DFT results

compound & symmetry & system & functional & remark & result & observed \\
\hline
Cs4PtAu3 & P-6m2 & - & r²SCAN+rVV10 & - & lowest plasma energy E$_p$ over electric-field directions 1.15 eV; solar absorptance of a flat surface 65 %; −ε′/ε″ (1064 nm) 1.36; reflectance at 1064 nm 44 %; T$_{vis}$ (daylight, 10 nm thick film) 82 %; reflectivity difference ΔR between polarisations at λ = 1064 nm 73 points & - \\
Sr$_2$Nb$_2$O$_7$ & Imma, orthorhombic & - & r²SCAN & - & volumetric mass density 5.17 g/cm3; E$_{compound}$ − E$_{competing}$ phases 38 meV per atom; cohesion energy 6.47 eV/atom & Sr2Nb2O7 (Cmc21): density = 5.1 g/cm³ (X-ray density) \\
In$_2$SSe$_2$ & Cm, monoclinic & 2D form, 1 layer & PBE+D3(BJ) & - & energy of cleavage 0.3 J/m² & - \\
Mo$_3$O$_6$(BO$_3$)$_2$ & Cm, monoclinic & - & HSE06 & - & theoretical band gap 3.5 eV & - \\
Hf4Ge5Te3 & C2/m & (001) surface & r²SCAN & on (001), nearest to Ge & r2SCAN activation energy for H$_2$ dissociation from the gas phase 1.06 eV; r2SCAN transition-state energy for H$_2$ dissociation 1.06 eV; r²SCAN co-adsorption energy of adjacent H$_2$ fragments 0.34 eV & - \\
HfAu$_4$ & C2/c, monoclinic & - & r²SCAN & - & volumetric mass density 17.96 g/cm3; E$_{compound}$ − E$_{competing}$ phases 48 meV per atom; cohesion energy 4.39 eV/atom; density of states at the Fermi level 0.32 per eV per atom & - \\
BeNH & Pmn2$_1$, orthorhombic & - & r²SCAN & - & mean atomic volume 9 Å3/atom & - \\
K3LiBe7F18 & P-1 & - & r²SCAN & - & magnetic moment per atom 0.0 μB per atom & - \\
K$_2$CoH$_7$ & Imm2, orthorhombic & no spin & r²SCAN & - & volumetric mass density 1.83 g/cm3; cohesion energy 2.50 eV/atom & - \\
PbSb2O6-type SrSb2O6 & P-31m & Ge on Sb's site & r²SCAN, against HSE06's band edges & - & E$_A$ − E$_V$ 1.92 eV; trap depth of the deepest defect level, relative to the nearest band edge 1.92 eV & - \\
TiP-type ZrAs & - & -1% biaxial strain in the (0001) plane & WC & - & mean atomic volume 20 Å3/atom & unstrained ZrAs (P63/mmc): volume = 20.16 Å³/atom (diffraction) \\
BiB3O6 & R3 & - & HSE06 & - & low-frequency dielectric constant 6 & BiB3O6 (α, C2): static permittivity = 13.8 (single crystal, 298 K, eps33 component, constant stress, impedance method) \\
CsPtBr$_3$ & C2/m, monoclinic & - & HSE06 & - & theoretical E$_g$ (direct) 2.88 eV & - \\
ScInAl$_2$N$_4$ & P4mm, tetragonal & - & SevenNet-l3i5+D3(BJ) (machine-learned potential) & - & lowest optical phonon frequency at Γ (imaginary shown as negative) -175.1 1/cm & - \\
K2PtO2 & Immm & - & PBE & - & volumetric mass density 5.90 g/cm3; E$_{compound}$ − E$_{competing}$ phases 3 meV per atom; cohesion energy 3.74 eV/atom & - \\
hexagonal CdTe & - & at 1.5 GPa & PBEsol & - & mean atomic volume 33 Å3/atom & CdTe (F-43m) at ambient pressure: volume = 34.01 Å³/atom (diffraction) \\
PdCu$_2$Al$_6$ & P$\bar{6}$2m, hexagonal & - & r²SCAN & - & magnetic moment per atom 0.0 μB per atom & - \\
NaTl-type NaIn & - & - & LDA & - & average DOS within approximately ±0.2 eV of the Fermi level 0.215 states/eV per atom; mean carrier speed at the Fermi energy 7.556 10⁵ m/s & - \\
I$_2$O$_3$ & C2, monoclinic & - & r²SCAN+rVV10 & - & volumetric mass density 5.01 g/cm3; cohesion energy 2.31 eV/atom & - \\
Co$_2$ZrSi$_2$ & I4/mmm, tetragonal & - & PBEsol & - & stiffness matrix element C33 347.2 GPa; stiffness matrix element C44 123.5 GPa; Poisson's ratio (Voigt–Reuss–Hill average) 0.254; speed of sound (longitudinal, polycrystalline) 7.302 km s⁻¹; transverse wave speed c$_T$ in a polycrystalline solid 4.193 km s⁻¹; Debye temperature from elastic wave velocities 587.5 K & - \\
Na$_2$Ni$_3$S$_4$ & Fmmm, orthorhombic & - & r²SCAN & - & magnetic moment per atom 0.0 μB per atom & - \\
ZnCd$_2$Se$_2$Te & P3m1, trigonal & - & PET-OMAD-S (machine-learned potential) & - & lowest optical phonon frequency at Γ (imaginary shown as negative) 29.44 1/cm & - \\
c-BP & - & -4.5% biaxial strain in the (111) plane & PBEsol & - & low-frequency dielectric constant 10 & unstrained BP (zincblende, F-43m): static permittivity = 11 (300 K) \\
UNiGe & Pnma, orthorhombic & - & PBEsol & - & magnetic moment per atom 0.0 μB per atom & - \\
cubic AlAs & - & -0.75% biaxial strain in the (110) plane & PBEsol & - & lowest optical phonon frequency at Γ (imaginary shown as negative) 357.4 1/cm & - \\
NaLiBe$_2$F$_6$ & C2/c, monoclinic & - & r²SCAN+rVV10 & - & volumetric mass density 2.80 g/cm3; E$_{compound}$ − E$_{competing}$ phases -14 meV per atom; cohesion energy 4.98 eV/atom & - \\
TiAl3O6 & R3 & +2.25% biaxial strain in the (0001) plane & revPBE & - & magnetic moment per atom 0.1 μB per atom & - \\
Ti$_2$MoCd & P4/mmm, tetragonal & - & anisotropic Eliashberg theory in PBEsol & - & superconducting critical temperature T$_c$ (anisotropic Migdal–Eliashberg) 1.3 K & - \\
MnIr$_3$Si & P4/nmm, tetragonal & - & PBE & - & mean atomic volume 14 Å3/atom & - \\
Mg$_3$Cd$_5$Se$_2$Te$_6$ & Cm, monoclinic & Sb incorporated on the Te sublattice (site 6 of 6), 1 in 18 & r²SCAN & doubtful & total spin magnetic moment of the cell 0.410 Bohr magnetons; largest single-site spin moment (m$_{max}$) 0.076 Bohr magnetons & - \\
LiZnSb & P4/nmm & - & LDA (VWN) & - & average DOS within approximately ±0.2 eV of the Fermi level 0.081 states/eV per atom & - \\
ZrGeTe$_4$ & Cmc2$_1$, orthorhombic & - & r²SCAN+D4 & - & enthalpy of formation -0.6 eV/atom & - \\